Simulation summary

Within PBEsol+DMFT, MnGa2Al6 (#189) is found to have a highest long-lived on-site d-electron moment in the paramagnetic (PM) phase of 0.272 Bohr magnetons, a largest equal-time local magnetic moment of any d shell of 1.846 Bohr magnetons and a quasiparticle mass renormalization of 1.135.
Within r2SCAN+rVV10, Rb3Mg2Br2Cl5 (#139) is found to have a volume per atom of 27.6 A^3/atom.
Al5C3N (#186) (T/K = 300) was studied in r2SCAN, where its cubic-to-harmonic force ratio in percent at classical thermal displacements equals 13, its percentage contribution of four-phonon processes to the scattering of heat-carrying phonons equals 4 and its coherences' conductivity κ_C as a percentage of total lattice thermal conductivity equals 1.
CaCe2PN5 (#140) was studied in r2SCAN, where its per-atom electron population of the occupied N(2p) states equals 4.1 and its centre of gravity of the occupied N 2p states with respect to the top of the valence band equals -2.80 eV.
Within r2SCAN+U shifted to the HSE06 gap, ZnV2O4 (#1) is found to have a calculated E_onset − E_g of 0.15 eV, an optical absorption edge at 10 μm⁻¹ (direct transitions only) of 3.01 eV, an absorption coefficient at 589 nm from direct transitions of 0.00 per μm and an ideal solar conversion efficiency of a 0.5 micron thick PV cell without phonon-assisted absorption of 8.9 %.
MgTe (#160) was studied in r2SCAN and r2SCAN+rVV10 (remark: signs depend on the cell's orientation), where its bare electronic contribution to r33 equals -1.65 pm/V, its bare electronic contribution to r51 equals 0.85 pm/V, its bare electronic contribution to r13 equals 0.86 pm/V and its bare electronic contribution to r22 equals -0.47 pm/V.
Within PBEsol with spin–orbit coupling, CaScPt2 (#123) is found to have a free-carrier plasma frequency of 6.0 eV, a root-mean-square Fermi velocity of 0.72 ×10⁶ m/s, an Allen–Dynes logarithmically averaged phonon energy of 9.5 meV, a λ-weighted rms phonon frequency √⟨ω²⟩ of 15 meV, a product λ⟨ω²⟩ of electron-phonon coupling strength and mean-square phonon energy of 59 meV² and an energy below which phonons contribute 50% of the EPC constant λ of 8.4 meV.
Within r2SCAN, ScMn5Ga7 (Imm2) is found to have a mean Bader charge on scandium atoms of 1.54 e, a mean Bader charge on manganese atoms of 0.15 e and a mean Bader charge on gallium atoms of -0.33 e.
Within r2SCAN with HSE06 band edges, a Co atom occupying a Sc lattice site in CaSc2O4 (#227) (remark: further charges may be stable) is found to have an unpaired electron number in the q = +2 state of 2, an unpaired electron number in the q = +1 state of 1, an unpaired electron number in the q = 0 state of 0.00, an unpaired electron number in the q = -1 state of 3 and an unpaired electron number in the q = -2 state of 2.
ZrNbZn4 (#216) was studied in r2SCAN, where its K_0 equals 131 GPa.
Within r2SCAN, Ag2CdSnTe4 (#7) is found to have a calculated energy band gap of 0.43 eV.
a-IGTO (Sn:Ga:In = 43:36:21) was studied in r2SCAN+rVV10 (remark: a learned potential made the glass), where its specific mass equals 6.22 g cm⁻³.
Sr5MnN5 (#12) was studied in r2SCAN, where its total magnetic moment per atom equals 0.00 μB per atom.
Within r2SCAN, CrPa4O10 (#2) is found to have a μ_Cr of 3.24 Bohr magnetons.
I4/mmm TiAl3(112) on Ima2 Ca2Ga2O5(010) was studied in r2SCAN+rVV10, where its shortest distance across the interface equals 1.85 Å and its interfacial dipole equals 0.681 eV.
Ba2In2Sb2P (#2) was studied in r2SCAN+rVV10, where its per-atom electron population of the occupied Ba(5p) states equals 6.0, its occupied Ba 5p band center relative to the Fermi level equals -13.90 eV, its per-atom electron population of the occupied In(5s) states equals 1.3, its occupied In 5s band center relative to the Fermi level equals -5.45 eV, its per-atom electron population of the occupied In(5p) states equals 2.0 and its per-atom electron population of the occupied Sb(5s) states equals 1.7.
AgAu3Ga2 (#15) was studied in r2SCAN, where its imaginary part of the interband dielectric function at 0.5 eV equals 80, its imaginary part of the interband dielectric function at 0.75 eV equals 58, its imaginary part of the interband dielectric function at 1 eV equals 40, its imaginary part of the interband dielectric function at 1.25 eV equals 37, its imaginary part of the interband dielectric function at 1.5 eV equals 36 and its imaginary part of the interband dielectric function at 2 eV equals 23.
Sc2Cu2In (#127) was studied in r2SCAN, where its bare intraband plasma frequency ħω_p equals 4.10 eV, its minimum Drude plasma frequency over polarization directions equals 2.88 eV, its quasi-static Q_LSPR (−ε_1/ε_2) at 633 nm equals 0.14, its α_s (opaque sample) equals 40 %, its VLT (10 nm film) equals 27 % and its average interband contribution to Im(ε) in the 800–2500 nm range equals 29.
Cr2Cu5Ni (I4/mmm) (on the lattice of Cr2Co5Ni) was studied in r2SCAN, where its avg. NN distance r_NN equals 2.468 Å and its mean distance between the copper site and the 12 closest atoms equals 2.527 Å.
Ge3S4Te2 (#12) was studied in r2SCAN+D3(BJ), where its electronic density of states near the Fermi level (within about 0.2 eV) equals 0.183 states/eV per atom.
Within r2SCAN+U, Al3CrO6 (Pc) is found to have a calculated minimum direct band gap of 3.73 eV.
Within r2SCAN+rVV10, Fm-3m TiC (100) on top of Fm-3m TaC (100) is found to have a work of interfacial separation of 4.51 J/m2, a shortest distance across the interface of 2.15 Å and a ΔΦ (TiC relative to TaC) of 0.97 eV.
Within r2SCAN, NbV2Fe3 (#123) is found to have a nearest-neighbour V–Fe distance of 2.51 Å and a nearest-neighbour Nb–Fe distance of 2.71 Å.
A vanadium atom occupying a W lattice site in NbW2MoCo8 (#115) (1 in every 4 substituted) was studied in r2SCAN+rVV10, where its electronic density of states near the Fermi level (within about 0.4 eV) equals 1.055 states/eV per atom, its spin polarization near the Fermi level equals -19.69 %, its total spin moment m_s of the cell equals 31.44 Bohr magnetons and its max. atomic spin moment m_s equals 1.856 Bohr magnetons.
Experimentally, ZrSe2 (P-3m1) has a smallest direct gap of 1.61 eV. Within r2SCAN, ZrSe2 (#11) is found to have a calculated minimum direct band gap of 1.22 eV.
CeUZn2Sb2O2 (#99) was studied in r2SCAN, where its per-atom electron population of the occupied U(5f) states equals 3.1, its occupied U 5f band center relative to the Fermi level equals -0.69 eV, its per-atom electron population of the occupied Zn(3d) states equals 10, its occupied Zn 3d band center relative to the Fermi level equals -8.41 eV, its per-atom electron population of the occupied Sb(5s) states equals 1.7 and its occupied Sb 5s band center relative to the Fermi level equals -10.20 eV.
Within r2SCAN, LaAu2Al4Ge (#129) is found to have a lanthanum electric field gradient (V_zz) of 9.65 ×10²¹ V/m², an asymmetry parameter η of the La EFG tensor of 0.00, a La NQCC (absolute value) of 48.1 MHz, a position of the highest-frequency peak in the lanthanum NQR spectrum of 10.3 MHz, an aluminum electric field gradient (V_zz) of 1.86 ×10²¹ V/m² and an asymmetry parameter η of the Al EFG tensor of 0.49.
Sc4HfN5 (#71) was studied in r2SCAN, where its negative of the reaction energy with solid Cu equals 0.00 eV per Cu atom and its first-step mass gain due to Cu uptake equals 0.0 %.
Within r2SCAN, a-Sn13.3Zr9.6Mg7.4Ga6.6O63.1 (remark: a learned potential made the glass) is found to have a static k value of 14.839.
Within r2SCAN, Sc4SnN3 (#194) is found to have a density of states at the Fermi level with spin-orbit coupling of 0.17 per eV per atom.
In experiments on PtSi (Pnma), the formation enthalpy is -120 kJ/mol (298.15 K). PtSi (Cmcm) was studied in HSE06 (remark: doubtful: it includes the strain energy of another functional's geometry), where its formation enthalpy equals -0.71 eV atom⁻¹.
Ca2RhAs2 (#12) was studied in r2SCAN, where its real part of the relative permittivity at 633 nm equals 2.3 and its ε_2 at 633 nm equals 9.9.